monoclinic Ba2Cd2P2O11Se in P21/c by an estimate of Ce³⁺'s light (r²SCAN+U ΔSCF and a learned potential's force constants, scaled to measurement) => estimated Ce³⁺ 5d→4f emission energy 3.52 eV